DFT results

Si₂CN₄ (Aea2), +2.4% uniaxial deformation along [100]; DFT-PBEsol; lowest ω_opt(Γ) (< 0 if imaginary) 99.32 1/cm
Bi₂Mg₄O₉ (bismuth magnesium oxide) (P3̄c1); DFT-r2SCAN; static relative permittivity 11.1
CaMg₃(CO₃)₄ (R32), lithium incorporated on the calcium sublattice (LiCa); r2SCAN with HSE06 band edges (remark: further charges may be stable); (0/−) CTL above the VBM 1.78 eV; (0/−) CTL below the CBM 5.26 eV
MnFe₄Si₃ (manganese iron silicide) (Cmcm); DFT-r2SCAN; net magnetization 0.00 μ_B/atom; vs lab value: MnFe4Si3 (alloy, P63/mcm): saturation moment per atom = 0.9523 μB (20 K, vibrating-sample magnetometry)